Calculated properties

monoclinic Al₃Ga₃Sb₂PAs₃ (space group Cm, No. 8) by PBEsol → volume 24.2 Å³/atom
Ta4Mo5 (space group I4/mmm) by r2SCAN → volume 16.6 Å³/atom
kyawthuite (BiSbO₄) by r2SCAN+rVV10 → volume 12.9 Å³/atom [experiment: volume 12.86 Å³/atom (293 K, diffraction)]
SrNi2Si2 (space group I4/mmm) by PBEsol → volume 16.1 Å³/atom
CdZnGe2As4 (space group I-42m) by HSE06 → volume 24.1 Å³/atom
orthorhombic ZrIBr (space group Pnnm, No. 58), spin-unpolarized by r2SCAN → volume 29.5 Å³/atom
hexagonal NbZr₃Se₈ (space group P-6m2, No. 187) by GFN1-xTB (tight binding) (remark: doubtful: it relaxed to a cell whose proportions differ from the given one's by over 8%) → volume 22.4 Å³/atom
monoclinic Pd₂MnF₈ (space group C2/c, No. 15) by r2SCAN+U → volume 13.9 Å³/atom